Calculations on Cu7PSe6 in Pna21 with HSE06 yield a computed Eg (direct) of 0.75 eV, a computed band gap including spin-orbit coupling of 0.72 eV and a computed smallest same-k valence-to-conduction gap with SOC of 0.72 eV.
With r2SCAN+rVV10, we obtain for orthorhombic ScGe(010) on TiSi2(001) (Fddd), coincidence cell 3 a work of separation of 2.42 J m-2, a shortest film–substrate distance of 2.63 Å and a contact potential difference of -0.941 eV.
Calculations on gallium(III) selenide (Ga2Se3) in I4_1md with r2SCAN+rVV10 shifted to the HSE06 gap yield a refractive index at 589 nm (E ⊥ c) of 2.57 and a n (E ∥ c, λ = 589 nm) of 2.55. Experiment gives Ga2Se3 (F-43m) a refractive index of 2.7 (Wemple-DiDomenico fit to the index from reflectance below the gap).
With r2SCAN+D3(BJ), we obtain for the (100) surface of BaAl2Te4 in P4/nbm (8.4 Å film) a computed energy gap of 2.52 eV.